PBEsol+SOC predicts that Hf1 N3 Zr2 [P-3m1, #164] has a ħΩ_p of 8.3 eV, an rms Fermi velocity of 0.98 ×10⁶ m/s, a DOS at EF summed over both spin channels of 0.32 per eV per atom, an Eliashberg coupling constant λ of 0.67, a λtr of 0.85 and a phonon energy ħω where cumulative λtr(ω) reaches λtr/2 of 25 meV.
PBEsol+SOC gives Bi-IV a ħΩ_p of 4.1 eV, an rms Fermi velocity of 0.59 ×10⁶ m/s, a DOS at EF summed over both spin channels of 0.56 per eV per atom, an Eliashberg coupling constant λ of 2.27, a λtr of 2.25 and a phonon energy ħω where cumulative λtr(ω) reaches λtr/2 of 3.7 meV. As measured, Bi (amorphous) has an electron–phonon coupling constant of 2.2.
PBEsol+SOC predicts that Pt6 Ti1 Y1 [P4/mmm, #123] has a ħΩ_p of 3.2 eV, an rms Fermi velocity of 0.37 ×10⁶ m/s, a DOS at EF summed over both spin channels of 0.45 per eV per atom, an Eliashberg coupling constant λ of 0.17, a λtr of 0.18 and a phonon energy ħω where cumulative λtr(ω) reaches λtr/2 of 14 meV.
r2SCAN predicts that Ag4 Al1 Mg1 [Amm2, #38] has a ħΩ_p of 7.9 eV, an rms Fermi velocity of 1.21 ×10⁶ m/s, a DOS at EF summed over both spin channels of 0.28 per eV per atom, an Eliashberg coupling constant λ of 0.32, a λtr of 0.33 and a phonon energy ħω where cumulative λtr(ω) reaches λtr/2 of 11 meV.
r2SCAN predicts that Nb3 Ru1 Ti2 [P6_3/mmc, #194] has a ħΩ_p of 3.1 eV, an rms Fermi velocity of 0.35 ×10⁶ m/s, a DOS at EF summed over both spin channels of 0.53 per eV per atom, an Eliashberg coupling constant λ of 0.37, a λtr of 0.41 and a phonon energy ħω where cumulative λtr(ω) reaches λtr/2 of 18 meV.
r2SCAN gives SrMgIr2Si [P4/nmm] a ħΩ_p of 3.5 eV, an rms Fermi velocity of 0.63 ×10⁶ m/s, a DOS at EF summed over both spin channels of 0.22 per eV per atom, an Eliashberg coupling constant λ of 0.14, a λtr of 0.13 and a phonon energy ħω where cumulative λtr(ω) reaches λtr/2 of 15 meV.
r2SCAN gives La1 Rh2 Si2 [I4/mmm, #139] a plasma energy ħω_p along a of 3.4 eV and an ωp (E ∥ c) of 5.2 eV.
PBEsol+SOC gives LaPtAuGa2 [P4/nmm] a plasma energy ħω_p along a of 4.8 eV and an ωp (E ∥ c) of 2.2 eV.
r2SCAN gives Mo3 P1 [I-42m, #121] a plasma energy ħω_p along a of 2.5 eV and an ωp (E ∥ c) of 3.0 eV.
PBEsol+SOC predicts that Zr6RuTe2 [P-62m] has a ħΩ_p of 3.4 eV, an rms Fermi velocity of 0.35 ×10⁶ m/s, an electron–phonon coupling-weighted log-average phonon energy ħω_log of 14 meV, a λ-weighted rms phonon frequency √⟨ω²⟩ of 16 meV, an EPC constant λ × second moment of the phonon energy ⟨ω²⟩ of 140 meV² and a phonon energy ħω where cumulative λ(ω) reaches λ/2 of 14 meV.
PBEsol+SOC gives TaMo3 [Immm] a plasma energy ħω_p along a of 7.4 eV, a b-axis plasma energy of 7.5 eV and an ωp (E ∥ c) of 6.5 eV.
r2SCAN predicts that L21 Ni2ZrGa has a ħΩ_p of 4.2 eV, an rms Fermi velocity of 0.35 ×10⁶ m/s, a DOS at EF summed over both spin channels of 0.79 per eV per atom, an Eliashberg coupling constant λ of 1.78, a λtr of 1.89 and a phonon energy ħω where cumulative λtr(ω) reaches λtr/2 of 5.3 meV. Experimentally, Ni2ZrGa (Fm-3m) has an electron–phonon coupling constant of 0.551 (polycrystal, by McMillan's formula, inverted McMillan formula from Tc and the Debye temperature).
PBEsol+SOC predicts that Rh2 Th1 [P6_3/mmc, #194] has a ħΩ_p of 1.9 eV, an rms Fermi velocity of 0.32 ×10⁶ m/s, an electron–phonon coupling-weighted log-average phonon energy ħω_log of 9.6 meV, a λ-weighted rms phonon frequency √⟨ω²⟩ of 12 meV, an EPC constant λ × second moment of the phonon energy ⟨ω²⟩ of 33 meV² and a phonon energy ħω where cumulative λ(ω) reaches λ/2 of 10 meV.
r2SCAN predicts that NaCl-type YBi has a ħΩ_p of 2.1 eV, an rms Fermi velocity of 0.68 ×10⁶ m/s, an electron–phonon coupling-weighted log-average phonon energy ħω_log of 12 meV, a λ-weighted rms phonon frequency √⟨ω²⟩ of 15 meV, an EPC constant λ × second moment of the phonon energy ⟨ω²⟩ of 20 meV² and a phonon energy ħω where cumulative λ(ω) reaches λ/2 of 17 meV.
r2SCAN gives CrB-type SrSi a ħΩ_p of 2.3 eV, an rms Fermi velocity of 0.45 ×10⁶ m/s, a DOS at EF summed over both spin channels of 0.28 per eV per atom, an Eliashberg coupling constant λ of 0.18, a λtr of 0.20 and a phonon energy ħω where cumulative λtr(ω) reaches λtr/2 of 23 meV.
r2SCAN gives Ba2 Ir1 N2 Pt1 [Pmmm, #47] a ħΩ_p of 4.7 eV, an rms Fermi velocity of 0.78 ×10⁶ m/s, a DOS at EF summed over both spin channels of 0.29 per eV per atom, an Eliashberg coupling constant λ of 0.11, a λtr of 0.14 and a phonon energy ħω where cumulative λtr(ω) reaches λtr/2 of 22 meV.